Laboratory data

composition	volume of the conventional unit cell (experimental) [Å³]
Cd (hcp, P63/mmc, 2 atoms per cell, 298 K)	43
HfNi (Cmcm, 8 atoms per cell, polycrystal, 295 K, X-ray diffraction)	128
Tl4Te3Pb (I4/mcm, Z = 4, diffraction)	1020
LiSi2BO6 (P21, Z = 8, diffraction)	890
YbAsO4 (zircon, I41/amd, 24 atoms per cell)	304
NiAl (B2 (CsCl type), Pm-3m, Z = 1, stoichiometric)	24
C11H20N2O3 (P1, 36 atoms per cell, 298 K, diffraction)	311
HgO2 (Pbca, Z = 4, diffraction)	175
HgSe (zincblende, F-43m, 8 atoms per cell)	225
CeRhPb (P-62m, Z = 3)	205
K3V5Te4H8O24 (Pmmn, 88 atoms per cell, 293 K, diffraction)	1140
Na3Mn2SbO6 (C2/m, Z = 2, 298 K, diffraction)	281
Na2Y2B2TeO10 (P21/c, Z = 2, 293 K, diffraction)	408
CoH2SO5 (C2/c, 36 atoms per cell, diffraction)	355
LuClO (R-3m, hexagonal axes, 18 atoms per cell, powder X-ray diffraction)	331
YbSmSe3 (Cmcm, Z = 4, diffraction)	512
Li (bcc, Im-3m, 2 atoms per cell, higher-temperature allotrope)	43
Bi2Se3 (C33, R-3m, hexagonal axes, Z = 3)	422
UMn2 (fcc, Fd-3m, 24 atoms per cell)	365
SrGaSnH (P3m1, Z = 1, diffraction)	90
YPt2 (Fd-3m, Z = 8, diffraction)	437
LiMn2O4 (spinel, Fd-3m, 56 atoms per cell, powder, XRD)	557
CsGaS2 (C2/c, Z = 4, diffraction)	493
CeLiBi2 (tetragonal CeTX2 type, P4/nmm, 8 atoms per cell, 10 K, neutron powder diffraction)	217
B4C (alloy, R-3m, hexagonal axes, 45 atoms per cell, X-ray diffraction)	329
Bi2Se3 (Sb2Te3 type, R-3m, hexagonal axes, Z = 3)	424
HgSe (F-43m, Z = 4)	225
ZrRh3 (Pm-3m, 4 atoms per cell, diffraction)	59
TlCrO3 (Pnma, 20 atoms per cell, 293 K, synchrotron X-ray powder diffraction)	219
Ba3Pb5 (Cmcm, Z = 4)	1150
Ba4LiW2N7 (P2/c, 56 atoms per cell, diffraction)	1030
KBa4AuC4O4 (I4/mmm, Z = 2, diffraction)	537